DFT results

Calculations on intermetallic TaOsRh$_2$ (C2/m, No. 12) with DFT (r2SCAN) yield a volume of 15 Å³/atom.
Calculations on intermetallic YNiIn (P-62m, No. 189) with DFT (r2SCAN) yield a volume of 20 Å³/atom.
Experimentally, unstrained MnAlF5 (Cmcm) has a volume of 12.03 Å³/atom (diffraction). Calculations on the manganese aluminum fluoride MnAlF$_5$ (Immm, No. 71) (+2.4% isotropic strain within the (100) plane) with CHGNet 0.3.0 (machine-learned potential) yield a volume of 13 Å³/atom.
With DFT (r2SCAN), we obtain for La$_2$Ni$_4$Sb$_3$P (P-4m2, No. 115) a volume of 19 Å³/atom.
With DFT (r2SCAN), we obtain for intermetallic Sr$_3$Ag$_3$Zn$_2$ (Cmcm, No. 63) a volume of 26 Å³/atom.
Calculations on intermetallic Zr$_6$RuIn (R-3, No. 148) with DFT (r2SCAN) yield a volume of 22 Å³/atom.
With DFT (r2SCAN), we obtain for GeSi$_7$ (P-43m, No. 215) (ε_[111] = -1.2%, uniaxial) a volume of 20 Å³/atom.
In the lab, HfSiTe (P4/nmm) shows a volume of 21.84 Å³/atom (diffraction). With rVV10, we obtain for HfSiTe (P4/nmm, No. 129) a volume of 23 Å³/atom.
With DFT (r2SCAN), we obtain for the strontium tungsten oxide SrWO$_4$ (Cmc2$_1$, No. 36) a volume of 13 Å³/atom.
Calculations on the barium chromium carbide BaCrC (P4/nmm, No. 129) with r²SCAN+rVV10 yield a volume of 22 Å³/atom.
With r²SCAN+rVV10, we obtain for the scandium indium sulfide Sc$_3$InS$_6$ (I4$_1$/amd, No. 141) a volume of 23 Å³/atom.
Calculations on the hafnium rhodium phosphide HfRhP (Pnma, No. 62) (+1.5% isotropic strain within the (001) plane) with DFT (r2SCAN) yield a volume of 15 Å³/atom.